Compound  Symmetry  System  measured  Theory  Result
orthorhombic CaAl4O7  Pmn2_1  -  CaAl4O7 (C2/c): static permittivity = 8.45 (powder, microwave dielectric measurement)  r2SCAN  static dielectric constant 8.7
Sr2Al3Sn  R-3m  -  -  r2SCAN  computed band gap 0.00 eV
monoclinic Ag5Se3  C2/m  -  -  r2SCAN  formation energy -0.08 eV/atom
trigonal EuMn2O3  P-3m1  -  -  r2SCAN+U  volume 12.5 Å³/atom
CdTe/Cd0.125Mg0.875Te on Cd0.6875Mg0.3125Te(001)  -  -  -  HSE06 + SOC  electron barrier from the first layer into the second 0.811 eV; hole barrier from the first layer into the second 0.585 eV; computed first layer's gap 1.26 eV; computed second layer's gap 2.66 eV
MoSe2(0001) on top of BaMg2As2(0001), coincidence cell 2  -  -  -  r2SCAN+rVV10  work of separation 0.433 J/m²; shortest distance across 2.85 Å; interface dipole 0.223 eV
monoclinic Mg3Te2Se  Cc  Te_Se defect, in the growth that favours it most  -  r2SCAN+rVV10 with HSE06 band edges  formation energy with Fermi level at valence band top (charge +1) -0.13 eV; formation energy with Fermi level at valence band top (charge 0) 0.01 eV
monoclinic K2SrP2O7  P2_1/c  -  -  r2SCAN  mean Bader charge (K) 0.88 e; mean Bader charge (Sr) 1.70 e; mean Bader charge (P) 3.85 e; mean Bader charge (O) -1.59 e
monoclinic Ca3YZr2N6  C2/m  -  -  r2SCAN  interband ε2 (3 eV) 4.4; interband ε2 (5 eV) 3.1
tetragonal NiZnAl4  I4_1/amd  -  -  r2SCAN  reflectance (450 nm) 63 %; reflectance (550 nm) 40 %; reflectance (633 nm) 29 %; reflectance (650 nm) 29 %
trigonal GdIn2O4  P-3m1  -  -  r2SCAN  density 7.16 g/cm³; energy above competing phases 57 meV/atom; cohesive energy 5.26 eV/atom; states at Fermi level 0.04 per eV per atom
rhombohedral NaInS2  R-3m  -  -  r2SCAN  elastic constant (C11) 114 GPa; elastic constant (C12) 38.8 GPa; elastic constant (C13) 25.7 GPa; elastic constant (C33) 79.4 GPa; elastic constant (C44) 28.8 GPa; elastic constant (C14) 3.0 GPa
hexagonal Ga2S3  P61  at 600 K  -  r2SCAN  frequency below which heat is carried (50%) 38 cm-1; frequency below which heat is carried (90%) 70 cm-1
Dy2FeC4  Ibam  -  -  r2SCAN  elastic constant (C44) 55.1 GPa; elastic constant (C55) 74.8 GPa; elastic constant (C66) 45.2 GPa
tetragonal Ti5Co4Zn  P4/mmm  -  -  r2SCAN  computed band gap 0.00 eV
MgInGa  F-43m  -  -  r2SCAN  nearest neighbours (In–Ga) 2.80 Å; nearest neighbours (Mg–Ga) 2.80 Å
fluorite-type LuH2  -  -  formation enthalpy = -0.716 eV/atom (from dissociation pressures)  rMS-RPBEl  formation energy -0.61 eV/atom
cubic NaK3TiS4  P-43m  on the lattice of NaAg3TiS4  -  HSE06  computed band gap 2.40 eV
hexagonal Rb2Se2  P-62m  holes in the valence band  -  HSE06 + SOC  Seebeck coefficient at 300 K (doping 1e+18 per cm³) 621 μV/K; Seebeck coefficient at 300 K (doping 1e+19 per cm³) 423 μV/K; Seebeck coefficient at 300 K (doping 1e+20 per cm³) 235 μV/K; Seebeck coefficient at 300 K (doping 1e+21 per cm³) 103 μV/K
orthorhombic FeB4  Pnnm  -  -  r2SCAN  vibrational free energy (50 K) 102 meV/atom; vibrational free energy (100 K) 102 meV/atom; vibrational free energy (200 K) 99 meV/atom; vibrational free energy (298 K) 92 meV/atom; vibrational free energy (600 K) 41 meV/atom; vibrational free energy (1000 K) -78 meV/atom
rhombohedral Ca3EuI8  R-3m  -  -  HSE06  computed band gap 3.24 eV
orthorhombic CSe2  Pbcn  at 2 GPa  -  HSE06+D3  volume 25.9 Å³/atom
tetragonal MgZnGeO4  P4_122  -  -  r2SCAN  energy above hull 33 meV/atom; cohesive energy 4.77 eV/atom; density 5.28 g/cm³
orthorhombic CaNi(AsO4)(OH)  P2_12_12_1  -  density = 4.27 g/cm³ (nickelaustinite, calculated from X-ray cell; natural, contains some Cu, Zn, Fe, Mg, Co)  r2SCAN+U  energy above hull 0.0 meV/atom; density 4.32 g/cm³